rhombohedral bismuth(III) iodide / optB88-vdW / length of lattice vector a 7.597 angstrom / length of lattice vector c 20.852 angstrom; vs observed: a = 7.525, c = 20.72 Å (rhombohedral layered, hexagonal setting, X-ray diffraction)
orthorhombic LaAu (Pnma) / AM05 / length of lattice vector a 7.520 angstrom / b-axis length 4.814 angstrom / length of lattice vector c 5.870 angstrom; vs observed: a = 7.605 Å (single crystal, 295 K, single-crystal X-ray diffraction, on the paper's own axes)
tetragonal NaCaIrH6 (P4/nmm), +0.8% (001) biaxial strain / hybrid DFT (HSE06) / length of lattice vector a 5.185 angstrom / length of lattice vector c 7.212 angstrom / mass density 4.476 g/cc / mean nearest-neighbour distance 1.868 angstrom / shortest Ca nearest-neighbour distance 2.527 angstrom / longest Ca–neighbour distance in the first coordination sphere 2.593 angstrom
CsCl-type thallium monoiodide / rVV10 / length of lattice vector a 4.241 angstrom; vs observed: a = 4.2 Å (cP2)
YIn3N4 (Pm-3m), C substituting for N (next to 6 In), 25% C / DFT (r2SCAN) / length of lattice vector a 4.766 angstrom / mean dopant-site bond length (CN = 6) 2.383 angstrom / change in average atomic volume 2.125 %
rock-salt TiC (Fm-3m) / DFT (r2SCAN) / length of lattice vector a 4.333 angstrom / mass density 4.889 g/cc / mean nearest-neighbour distance 2.166 angstrom; vs observed: a = 4.32 Å, density = 4.93 g/cm³ (face-centred cubic, 298 K)
Ge2Si (Imm2) / DFT (PBEsol) / length of lattice vector a 3.950 angstrom / b-axis length 11.84 angstrom / length of lattice vector c 5.577 angstrom / mass density 4.415 g/cc / mean nearest-neighbour distance 2.405 angstrom / shortest Ge nearest-neighbour distance 2.397 angstrom
zinc blende gallium(III) antimonide / DFT (r2SCAN) / length of lattice vector a 6.133 angstrom / mass density 5.513 g/cc / mean nearest-neighbour distance 2.656 angstrom / shortest Sb nearest-neighbour distance 2.656 angstrom / longest Sb–neighbour distance in the first coordination sphere 2.656 angstrom; vs observed: a = 6.1 Å (cubic), density = 5.619 g/cm³ (sphalerite)